First-principles data

| Formula | Symmetry | Case | Functional | Remark | Electronic heat capacity coefficient γ [mJ/(mol K²)] | measured |
|---|---|---|---|---|---|---|
| Ba2Ni3PdP8 | P-4m2 | - | PBEsol+DMFT | - | 11.89 | - |
| CoAgCu6 | P2/m | - | PBEsol+DMFT | - | 45.336 | - |
| YNiBi | P63/mmc | - | PBEsol+DMFT | - | 3.102 | - |
| MgLaRhSi2 | I-4m2 | - | PBEsol+DMFT | - | 4.195 | - |
| Ag2Rh3Zn | P4/mmm | cell parameters taken from Ag2Cu3Zn | PBEsol+DMFT | - | 28.014 | - |
| (100) Ru3Co3Ni2Al4 surface | P2/m | 6.1 Å thick film | PBEsol+DMFT | - | 88.24 | - |
| (100) Ti2PdSi2 surface | P4/mbm | 6.2 Å thick film | PBEsol+DMFT | - | 7.575 | - |
| TiCu3 | Pm-3m | on the lattice of TiPd3 | PBEsol+DMFT | - | 29.024 | - |
| VMoN2 | P-3m1 | - | PBEsol+DMFT | - | 6.724 | - |
| Nb3Hf3GeSi2 | P-62m | - | PBEsol+DMFT | - | 12.141 | - |
| (100) Hf2Ni2Sn surface | P42/mnm | 3.5 Å thick film | PBEsol+DMFT | - | 16.935 | - |
| CoPt2Ni | C2/m | - | PBEsol+DMFT | - | 88.16 | - |
| NbNi7 | Fm-3m | - | PBEsol+DMFT | - | 42.784 | - |
| TiAl3-type Pd3In | I4/mmm | - | PBEsol+DMFT | - | 2.928 | - |
| V2Se3Te | P-6m2 | - | PBEsol+DMFT | - | 39.030 | - |
| Rh2AgIn3 | P4/mmm | - | PBEsol+DMFT | - | 6.156 | - |
| MnCo3Pd | Imm2 | - | PBEsol+DMFT | - | 66.35 | - |
| Ti2SbS | R3m | - | PBEsol+DMFT | - | 8.572 | - |
| KNi2S2 | I4/mmm | - | PBEsol+DMFT | - | 24.295 | Sommerfeld coefficient = 68 mJ/(mol K²) (from 1.8 to 20 K, from the heat capacity, on a polycrystal) |
| Ti3NiN | Cmcm | - | PBEsol+DMFT | - | 8.420 | - |
| RhSn2 | I4/mcm | - | PBEsol+DMFT | - | 2.898 | - |
| Fe2CuPdTe8 | C2/m | - | PBEsol+DMFT | - | 34.97 | - |
| NaFeSe2 | I-4m2 | - | PBEsol+DMFT | not the ground state | 23.576 | - |
| Nb2Co8NiTi | P3m1 | - | PBEsol+DMFT | - | 62.15 | - |